We ran r²SCAN on MnFe2S4 (Pmn21) and found that its density is 3.29 g/cm3 and its cohesive energy of the solid is 4.15 eV/atom. When Hf4NbC4 (I4/m) is calculated with r²SCAN, the ΔHf is -0.99 eV/atom. When RbNaPtS2 (Cmc2_1) is calculated with HSE, the theoretical E_gap is 2.31 eV. When Nb2NiRuSn2 (I-42d) is calculated with r2SCAN with spin–orbit coupling (remark: The undoped crystal's own electrons and holes change the coefficient by 10 μV/K or more up to 10¹⁹ per cm³ at 600 K and up to 10²⁰ at 900 K, and the second set's often at heavier doping and lower temperature too. Those values, of which some even have their sign reversed, hang on the gap, and on giving electrons and holes the same relaxation time. HSE06 gives these bands a gap of 0.58 eV), the intrinsic electrical conductivity divided by the relaxation time at 300 K is 0.0015 ×10¹⁸ per Ω m s, the intrinsic electrical conductivity divided by the relaxation time at 600 K is 0.14 ×10¹⁸ per Ω m s and the intrinsic electrical conductivity divided by the relaxation time at 900 K is 0.86 ×10¹⁸ per Ω m s. When K2H(BH4) (Imm2) is calculated with r2SCAN with spin–orbit coupling, the energy separation of the spin-split valence bands is 0.00 meV and the spin splitting ΔCB is 0.00 meV. When Sc9Al3O2 (P-3m1) (-3.6% strain applied along the [11-20] axis) is calculated with rMS-RPBEl (remark: doubtful: the average over energy may be far from the value at the Fermi level itself, and can even change the other way), the near-Fermi-level density of states (DOS, window half-width ≈ 0.4 eV) is 0.836 states/eV per atom. When AlZrZn2 (Amm2) is calculated with BEEF-vdW, the near-Fermi-level density of states (DOS, window half-width ≈ 0.2 eV) is 0.584 states/eV per atom and the avg. Fermi velocity vF is 4.425 10⁵ m/s. When CuGa5Te8 (P-42m) (temperature: 600, bands: hse06, carriers: holes, doping: 19) is calculated with strained cells' stresses (r2SCAN+rVV10), the AMSET input longitudinal modulus is 70 GPa. When HgSnBi2 (Pm-3m) is calculated with GGA-PBEsol, the ΔHf is 0.06 eV/atom. When Mn3PaO6 (P1) is calculated with r²SCAN, the bulk modulus B is 121 GPa. When ordered W0.5Mo0.5Se2 (P-3m1) is calculated with r2SCAN+rVV10, the max. phonon frequency is 355 1/cm, the average phonon frequency is 197 1/cm, the Debye characteristic temperature from the first moment of the phonon spectrum is 379 K, the largest phonon DOS gap is 0 1/cm, the vibrational zero-point energy is 36.7 meV per atom and the cV(298 K) is 0.231 J/g·K. We ran optB88-vdW on ordered ZnTe0.25S0.75 (P-43m) and found that its formation energy referenced to the F-43m phases of ZnS and ZnTe is 53.17 meV per atom. When the (010) facet of MoO(PO4) (Cc) (outermost layer 2 O (out of MoO2), subsurface Mo (out of MoO2) and O) is calculated with r2SCAN+U, the energy of occupied surface states above the valence band maximum is 0.11 eV and the scalar surface stress ½ Tr f (positive if tensile) is -0.2 N/m. We ran r2SCAN+rVV10 on melt-quenched amorphous (Al2O3)0.331(SiO2)0.425(B2O3)0.142(P2O5)0.102 (remark: a learned potential made the glass) and found that its density is 2.431 g/cm3, its Young's modulus (Y) is 71.774 GPa, its average cation coordination number is 3.958, its bond length averaged over all bonds is 1.644 Å and its ΔE_form is -2.885 eV/atom. When the (10-14) surface of SrAl2Sb2O7 (R32) is calculated with r2SCAN+rVV10, the specific surface energy is 1.05 J/m^2. We ran SevenNet-0 (machine-learned potential) on W6Cu7 (R-3m) (+1% strain applied along the [1-100] axis) and found that its E(ε) − E(0) is 0.066 meV per atom and its uniaxial tensile stress (negative in compression) is 0.981 GPa. When InAl2P2Sb (I-4m2) is calculated with GGA-PBEsol, the min. optical phonon freq. at Γ (imag. as negative) is 66.92 1/cm. When Na15Sn4 (I-43d) is calculated with r²SCAN, the theoretical band gap including spin-orbit coupling is 0.00 eV. When LiCeSnBr6 (P-31c) is calculated with r2SCAN+U, the VB1–VB2 splitting in the spin channel of the VBM is 0.00 eV and the ΔE to VB top of opposite spin is 0.27 eV. We ran r2SCAN+rVV10 on Fr2MnS2 (Ibam) and found that its largest sphere-integrated spin magnetisation is 4.09 μB. We ran r²SCAN on orthorhombic MnNiGe and found that its ħω_p is 3.24 eV, its Fermi-surface rms average of vF is 3.40 ×10⁵ m/s, its ρ0 × λ is 19.4 ×10⁻¹⁶ Ω m², its lowest Drude plasma frequency is 3.17 eV, its maximum plasma frequency is 3.33 eV and its best-axis ρλ is 17.2 ×10⁻¹⁶ Ω m². We ran r²SCAN on Mn2AsTe (P-6m2) and found that its elastic stiffness C11 is 94.2 GPa, its elastic stiffness C12 is 51.4 GPa, its elastic stiffness C13 is 48.5 GPa, its elastic stiffness C33 is 95.0 GPa and its elastic stiffness C44 is 21.9 GPa. When BaCuCrTe3 (P21/m) is calculated with r2SCAN+rVV10, the ΔHf is -0.89 eV/atom. We ran GGA-PBEsol on RhAsO4 (Cmmm) and found that its near-Fermi-level density of states (DOS, window half-width ≈ 0.2 eV) is 0.199 states/eV per atom, its polarization-averaged intraband plasma energy is 1.680 eV and its ρ0λ averaged over transport directions is 50.80 10⁻¹⁶ Ω m². When Sr3SnSe4 (Pm-3m) is calculated with MS0, the mean atomic volume is 30.4 Å3/atom. When Na2BaCoV2O8 (P-3) is calculated with r2SCAN+U, the mean atomic volume is 13.3 Å3/atom. When Na2BaCoV2O8 (P-3m1) is measured, the volume is 13.47 Å³/atom (293 K, diffraction). When AlB2-type MnB2 (P6/mmm) is calculated with r2SCAN+rVV10, the magnetization M is 0.00 μB/atom. When it is measured, the saturation moment per atom is 0.0833 μB (AlB2 type, bulk magnetic measurements). When P on the Sn site in chalcopyrite CdSnP2 (at the chemical potential limit most favorable to the defect) is calculated with r2SCAN+rVV10 with HSE06 band edges (remark: further charges may be stable), the midgap formation energy is 0.91 eV. When BiNiIO6 (P-31c) is calculated with r²SCAN, the per-atom electron population of the occupied Bi(6s) states is 1.9, the occupied Bi 6s band center relative to the valence band maximum is -8.76 eV, the per-atom electron population of the occupied Bi(6p) states is 1.1, the occupied Bi 6p band center relative to the valence band maximum is -5.00 eV, the per-atom electron population of the occupied Ni(3d) states is 8.2 and the occupied Ni 3d band center relative to the valence band maximum is -1.57 eV. We ran r²SCAN on Ba2LaRh4Sb3 (P-4m2) and found that its mean Bader effective charge QB of Ba is 1.24 e, its mean Bader effective charge QB of La is 1.27 e, its mean Bader effective charge QB of Rh is -0.78 e and its mean Bader effective charge QB of Sb is -0.21 e. When AgUNbO6 (P-31c) is calculated with r2SCAN shifted to the HSE06 gap, the photon energy hν at the 1 per micron onset of direct absorption is 3.03 eV, the theoretical onset–gap separation (E_onset − E_gap) is 0.16 eV, the photon energy hν at the 10 per micron onset of direct absorption is 3.34 eV, the coefficient of direct absorption for 589 nm light is 0.00 per μm and the ideal PCE at 0.5 μm absorber thickness (direct transitions only) is 4.2 %. We ran r²SCAN on LaMg2Cu9 (P6_3/mmc) and found that its density of states at the Fermi level is 0.38 per eV per atom.